DFT results

- YLiRb2At6 [Fm-3m]: r2SCAN shifted to the HSE06 gap + spin-orbit coupling direct absorption onset at α = 10 μm⁻¹ 3.05 eV, direct optical absorption coefficient α at λ = 589 nm 0.00 per μm, ideal solar cell efficiency for a 0.5 μm thick absorber with direct absorption only 6.3 %
- Ba2Ca2As2O [I4/mmm]: r2SCAN+rVV10 K_0 52 GPa
- half-Heusler CoMnTe, uniaxial strain ε = -3% along [111]: rMS-RPBEl magnetization M 1.33 μ_B/atom
- GaLiSi2O6 [C2/c], neodymium replacing lithium, at the allowed chemical potentials that minimize its formation energy: r2SCAN with HSE06 band edges (remark: further charges may be stable; The perfect crystal gains by a distortion that a defect or a carrier set off in another calculation, so it is probably unstable at 0 K, and these numbers are for the undistorted form) ΔH_f (E_F = E_VBM + E_g/2) 0.58 eV
- Sr2GeAsN [P21/m]: r2SCAN meta-GGA heat of formation -0.88 eV per atom
- Sc2TeSe [P63/mmc]: r2SCAN meta-GGA perceptual lightness L* 70, CIELAB a* 2, CIELAB b* 29, CIELAB chroma C* 29
- CuMnCl4 [P2/m]: r2SCAN+U+rVV10 volume per atom 21.6 A^3/atom
- Bi2PtSr6 [P-62m]: r2SCAN+rVV10 ρ_calc 5.85 g/cm3
- ZnCo2Mn [P4/mmm]: r2SCAN meta-GGA mean imaginary part of the interband dielectric function from 800 to 2500 nm 36
- GaScCaS4 [Imma], at a temperature of 600 K: r2SCAN meta-GGA third-order force as a percentage of the second-order force for classical thermal displacements 28, % of heat-carrying phonon scattering from 4ph processes 10, Wigner coherence term as a percentage of total κ_L 12
- Ga2BaB2O7 [Cmcm]: HSE06 hybrid DFT volume per atom 12.5 A^3/atom; vs measured: volume 12.36 Å³/atom (diffraction)
- In5Hf4Sc [P4/mmm]: r2SCAN meta-GGA relative change in magnetic moment per unit volumetric strain, (dM/M)/(dV/V) 0.96, bulk modulus 98.5 GPa
- Hf3GeO8 [I-42m]: r2SCAN meta-GGA (remark: signs depend on the cell's orientation) electronic contribution to the Pockels coefficient r41 -0.51 pm/V, electronic contribution to the Pockels coefficient r63 -0.47 pm/V
- CuAg12Au3 [P4/mmm], palladium replacing gold (site 1 of 2), 1-in-6 replacement: optPBE-vdW density of states within about 0.4 eV of the Fermi energy 0.293 states/eV per atom
- CdHg3S4 [I-42m], vacancy on the sulfur sublattice: HSE06 hybrid DFT (remark: further charges may be stable) E(+2/+1) - E_VBM 0.81 eV, E_CBM - E(+2/+1) 0.01 eV, E(+1/0) - E_VBM 0.82 eV, E_CBM - E(+1/0) 0.00 eV
- Al7GaO12 [R-3], vacancy on the gallium sublattice: HSE06 hybrid DFT (remark: further charges may be stable) E_ZPL (electron capture, initial charge -2) 5.05 eV, relaxation energy for electron capture in charge state -2 1.51 eV, mean phonon energy ħω for electron capture at q = -2 80 meV, lower bound on the HR factor for electron capture at charge -2 18.8, classical nonradiative multiphonon (NMP) barrier for electron capture in charge state -2 2.07 eV, emission peak energy for radiative electron capture in charge state -2 3.54 eV
- O [Cmcm], started as Cmcm: DD-PBE0 calculated smallest valence-to-conduction band gap at the same k-point 1.909 eV
- Ca2VO3 [Immm], at 300 K: r2SCAN+U κ_ph 24 W m-1 K-1, isotopically pure lattice thermal conductivity 25 W m-1 K-1, lattice contribution to the thermal conductivity with 100 nm grains 12 W m-1 K-1, lattice heat diffusivity 8.8 mm²/s, isochoric heat capacity per unit volume 2.75 MJ/(m³ K), anharmonic linewidth/frequency (heat-capacity-weighted, %) 1.0
- Cr2LaC2 [Fddd]: r2SCAN meta-GGA Drude plasma frequency 2.02 eV, Fermi velocity v_F (rms) 2.25 ×10⁵ m/s, ρλ 28.9 ×10⁻¹⁶ Ω m², ħω_p,min 1.77 eV, ħω_p (max) 2.34 eV, ρλ product along the best axis 20.3 ×10⁻¹⁶ Ω m²
- Rh2AgF12 [P-1]: r2SCAN+rVV10 Drude plasma frequency 0.36 eV, Fermi velocity v_F (rms) 0.74 ×10⁵ m/s, ρλ 313 ×10⁻¹⁶ Ω m², ħω_p,min 0.20 eV, ħω_p (max) 0.53 eV, ρλ product along the best axis 158 ×10⁻¹⁶ Ω m²
- Sc3WRu4 [P4/mmm]: DFT (PBEsol) bulk resistivity at room temperature 9.9 micro-ohm cm
- Pd4BaSi2 [P42/mnm]: r2SCAN meta-GGA unscreened free-carrier plasma energy ħω_p 3.92 eV, minimum unscreened plasma energy over polarizations 3.39 eV, first (lowest) plasmon energy 15.29 eV, −Re(ε)/Im(ε) at a wavelength of 633 nm 0.38, absorptance averaged over the solar spectrum in the opaque limit 41 %, fraction of daylight transmitted by a 10-nm-thick film 33 %
- Pt2NbMg [P4/mmm]: AM05 frequency of the lowest Γ-point optical mode (negative values denote imaginary frequencies) 92.55 cm^-1
- InKRb2F6 [P21/c]: r2SCAN meta-GGA G 13.3 GPa, Young modulus 35.7 GPa, Poisson ratio (ν) 0.34, ρ_calc 3.88 g/cm3, bulk modulus 37.4 GPa, Ranganathan–Ostoja-Starzewski anisotropy index 0.77
- SnRhCa [P4/nmm]: r2SCAN+rVV10 volume per atom 22.9 A^3/atom
- RhRb2S2 [Immm]: HSE06 hybrid DFT calculated band-gap energy 1.36 eV
- stannite ZnCu2GeSe4: PET-OMAD-S (machine-learned potential) heat of formation -0.34 eV per atom
- Al2Pd3Ba [P6/mmm]: r2SCAN meta-GGA interband contribution to ε_2 at 3 eV 5.5, interband contribution to ε_2 at 5 eV 5.9
- RhPt [R-3m]: HSE06 hybrid DFT frequency of the lowest Γ-point optical mode (negative values denote imaginary frequencies) 56.53 cm^-1
- Pt2SrS4 [P21/m]: r2SCAN meta-GGA distance to the convex hull 80 meV/atom, cohesive energy of the solid 4.54 eV per atom, ρ_calc 6.67 g/cm3, energy of formation including the spin-orbit interaction -0.954 eV per atom
- Bi12SiO20 [I23], fluorine replacing oxygen, Wyckoff position 8c at (0.2, 0.2, 0.2), growth conditions giving the defect its lowest formation energy: r2SCAN with HSE06 band edges (remark: further charges may be stable) formation energy at the VBM for charge state +1 -1.89 eV
- AgSiF6 [P-1], at a temperature of 300 K: r2SCAN meta-GGA κ_ph 3.4 W m-1 K-1, isotopically pure lattice thermal conductivity 3.4 W m-1 K-1, lattice contribution to the thermal conductivity with 100 nm grains 2.8 W m-1 K-1, lattice heat diffusivity 1.3 mm²/s, isochoric heat capacity per unit volume 2.64 MJ/(m³ K), anharmonic linewidth/frequency (heat-capacity-weighted, %) 3.2